Formula & Space group & System & observed & Method & Remark & Result \\
\hline
CsLaO$_{2}$ & P6$_{3}$/mmc & - & - & DFT (PBEsol) & - & theoretical smallest valence-to-conduction band gap at the same k-point 2.905 eV \\
K$_{3}$AlAs$_{2}$ & P-1 & - & - & r²SCAN+rVV10 & - & stiffness coefficient c$_{11}$ 31.2 GPa; stiffness coefficient c$_{12}$ 11.1 GPa; stiffness coefficient c$_{13}$ 12.8 GPa; stiffness coefficient c$_{22}$ 32.0 GPa; stiffness coefficient c$_{23}$ 15.9 GPa; stiffness coefficient c$_{33}$ 36.8 GPa \\
Ba$_{2}$MgAsP & Cmc2$_{1}$ & - & - & r²SCAN+rVV10 & - & rms vibrational amplitude of Ba in the a direction at 298 K 0.101 Å; rms displacement u$_{rms}$ of Ba along [010] at T = 298 K 0.110 Å; rms displacement of Ba along c at 298 K 0.107 Å; rms vibrational amplitude of Mg in the a direction at 298 K 0.098 Å; rms displacement u$_{rms}$ of Mg along [010] at T = 298 K 0.110 Å; rms displacement of Mg along c at 298 K 0.117 Å \\
Sr$_{2}$Ga$_{3}$Al$_{4}$Si & P-4m2 & - & - & r2SCAN meta-GGA & - & ε′(633 nm) 9.6; imaginary part of the dielectric function at 633 nm 28 \\
Zr$_{2}$Ti$_{2}$N$_{3}$(001) surface & C2/m & terminated by Ti over N & - & r2SCAN meta-GGA & - & work function Φ 3.54 eV \\
WS8Cl6 & P-1 & - & - & r²SCAN+rVV10 & - & stiffness coefficient c$_{11}$ 24.2 GPa; stiffness coefficient c$_{12}$ 7.9 GPa; stiffness coefficient c$_{13}$ 7.1 GPa; stiffness coefficient c$_{22}$ 24.2 GPa; stiffness coefficient c$_{23}$ 7.5 GPa; stiffness coefficient c$_{33}$ 16.1 GPa \\
CdInAsS & R3m & - & - & DFT-LDA & - & theoretical energy gap 0.00 eV \\
CaCrO$_{4}$ & Cmcm & - & CaCrO4 (I41/amd): quadrupole coupling = 4.55 MHz (for Cr, for ⁵³Cr, at 295 K, by nuclear magnetic resonance) & r2SCAN meta-GGA & - & size of the Cr NMR quadrupolar coupling C$_{Q}$ 1.18 MHz; highest nuclear quadrupole resonance frequency of chromium 0.598 MHz \\
Ga$_{2}$ZnSnN$_{4}$ & Pm & - & - & r2SCAN meta-GGA & - & mean atomic volume 12.5 Å³/atom \\
Ca2RhNbO6 & P21/c & at 300 K & - & r2SCAN meta-GGA & - & wavenumber below which vibrational modes carry 50% of the heat current 79 1/cm; wavenumber below which vibrational modes carry 90% of the heat current 224 1/cm \\
BaGdFe2O5 & Pmma & at 300 K & - & r²SCAN+U & - & cubic anharmonic force as a percentage of the harmonic force at classical thermal displacements 17; percentage share of four-phonon interactions in the scattering of heat-conducting phonons 8; off-diagonal contribution to lattice thermal conductivity in percent 16 \\
Ba2Ga3Te6O16F5 & P4/mbm & - & - & r2SCAN meta-GGA & - & E$_{hull}$ 0.0 meV atom⁻¹; cohesive energy of the solid 4.34 eV/atom; crystallographic density D$_{x}$ 5.65 g/cm3; formation enthalpy with spin-orbit coupling -1.953 eV/atom \\
ThOs$_{2}$Si$_{2}$ & I4/mmm & - & - & r2SCAN meta-GGA & - & unscreened plasma frequency 4.3 eV; Fermi-surface rms of the electron group velocity 0.51 ×10⁶ m/s; ω$_{log}$ 16 meV; Allen–Dynes root-mean-square phonon frequency ω$_{2}$ 23 meV; λ⟨(ħω)²⟩ 180 meV²; median phonon energy weighted by α²F(ω)/ω 12 meV \\
WRh$_{2}$Ir & Ama2 & - & - & r2SCAN meta-GGA & - & ρλ product along the least favorable axis 11.8 ×10⁻¹⁶ Ω m² \\
CaCoCrWSe$_{6}$ & P1 & - & - & r2SCAN meta-GGA & the magnetic order is undecided & highest magnetic moment on any atom 2.97 Bohr magnetons; J$_{s}$ 0.09 T; magnitude of the spin polarisation of the Fermi-level density of states 39 %; energy gain of the FM state over the most stable alternative spin configuration -11 meV per magnetic atom \\
Ga$_{6}$(BO$_{3}$)$_{5}$F$_{3}$ & P6$_{3}$/m & - & - & r2SCAN meta-GGA & - & closest B–O contact distance 1.37 Å; closest Ga–F contact distance 1.91 Å \\
TiP2O6F2 & P-3m1 & electrons & - & HSE06 + SOC & - & thermopower at 600 K for a doping level of 1e+18 cm⁻³ -706 μV/K; thermopower at 600 K for a doping level of 1e+19 cm⁻³ -508 μV/K; thermopower at 600 K for a doping level of 1e+20 cm⁻³ -313 μV/K; thermopower at 600 K for a doping level of 1e+21 cm⁻³ -154 μV/K \\
Ag2CdSnSe3S & Cm & Sn vacancy & - & r²SCAN+rVV10 with HSE06 band edges & - & zero-phonon line (ZPL) for electron capture at q = +2 0.55 eV; structural relaxation energy after a defect of charge +2 captures an electron 0.41 eV; mean phonon energy of the q → q − 1 electron-capture transition with q = +2 18 meV; HR factor S, lower limit (e⁻ capture, charge state +2) 22.2; classical activation energy for non-radiative electron capture by a centre of charge +2 0.01 eV \\
Bi$_{25}$GaO$_{39}$ & P1 & point defect $\mathrm{Bi_{Ga}}$ & - & r²SCAN with HSE06 band edges & further charges may be stable & (2+/+) charge transition level above the VBM 1.27 eV; (2+/+) charge transition level below the CBM 2.16 eV; (+/0) charge transition level above the VBM 1.30 eV; donor ionization energy (+/0) 2.12 eV \\
ZnAl$_{2}$Te$_{2}$Se$_{2}$ & P1 & - & - & r²SCAN+rVV10 and r²SCAN & - & conduction-band Fröhlich electron–phonon coupling constant 0.448; electron polaron binding energy E$_{p}$ 15 meV; e⁻ polaron eff. mass 0.27 m₀; hole Fröhlich parameter α$_{h}$ 0.835; stabilisation energy of the hole polaron 28 meV; m* (hole polaron) 0.82 m₀ \\
CaCu$_{4}$P$_{2}$ & P4$_{2}$/mnm & - & - & r2SCAN meta-GGA & - & pressure coefficient dω/dp of the highest optical phonon 4.4 cm-1/GPa; Grüneisen parameter of the highest-frequency mode 1.62; minimum of −∂ln ω$_{i}$/∂ln V over modes with ω$_{i}$ ≥ 50 cm-1 1.14; bulk modulus 115 GPa \\
La$_{3}$Sn$_{2}$O & Pnma & - & - & r2SCAN meta-GGA & - & ρλ product along the least favorable axis 445 ×10⁻¹⁶ Ω m² \\
stannite CuZn$_{2}$GaSe$_{4}$ & I-42m & point defect $\mathrm{V_{Cu}}$, in the growth that favours it most & - & r²SCAN with HSE06 band edges & - & defect formation energy at the valence band maximum (q = 0) 0.77 eV; defect formation energy at the valence band maximum (q = -1) 0.83 eV \\
KCoSnO$_{4}$ & P2/m & - & - & r²SCAN+U & - & E$_{hull}$ 34 meV atom⁻¹; crystallographic density D$_{x}$ 4.72 g/cm3; formation enthalpy with spin-orbit coupling -1.672 eV/atom \\
Ba$_{2}$ZnO$_{3}$ & Immm & - & - & DFT (PBEsol) & - & lowest Γ-point phonon frequency excluding acoustic modes (imaginary reported as negative) -114.8 1/cm \\
Bi$_{3}$InS$_{6}$ & R3m & at 300 K & - & r²SCAN+rVV10 & - & cubic anharmonic force as a percentage of the harmonic force at classical thermal displacements 19; percentage share of four-phonon interactions in the scattering of heat-conducting phonons 15; off-diagonal contribution to lattice thermal conductivity in percent 18 \\
RbBa2Sr2Ca2H5S4 & C2/m & - & - & r²SCAN+U ΔSCF, scaled to measurement & - & predicted lowest Ce³⁺ 4f → 5d excitation energy 2.34 eV \\
WCrSi$_{4}$C$_{6}$ & P3m1 & +2.4% biaxial strain in the (0001) plane, other dimensions held & - & PBEsol+DMFT & - & maximum PM-phase persistent d-shell moment 1.797 Bohr magnetons; highest instantaneous on-site magnetic moment of the d electrons 2.438 Bohr magnetons \\
Tl2SnF6 & P-3m1 & - & - & r2SCAN meta-GGA & - & Pugh ratio (K/G) 2.84; longitudinal elastic wave velocity (v$_{l}$) 2.63 km/s; shear sound velocity 1.29 km/s; average sound velocity 1.45 km/s; θ$_{Debye}$ 168 K; glass limit of κ$_{lat}$ 0.44 W/(m·K) \\
Pb$_{4}$Ti$_{3}$TeO$_{13}$ & R3m & - & - & r2SCAN meta-GGA & - & mean Bader atomic volume of lead 20.5 Å³; mean Bader atomic volume of titanium 7.0 Å³; mean Bader atomic volume of tellurium 8.3 Å³; mean Bader atomic volume of oxygen 12.8 Å³ \\
Na3VO4·3H2O & R3 & - & - & r2SCAN meta-GGA & - & largest component of the Pockels tensor 3.27 pm/V; largest EO figure of merit n³r 13.8 pm/V; highest n³r normalized by the relative permittivity in the field direction 2.09 pm/V \\
CuInF6 & C2/m & - & - & r²SCAN+rVV10 & - & stiffness coefficient c$_{46}$ 6.4 GPa \\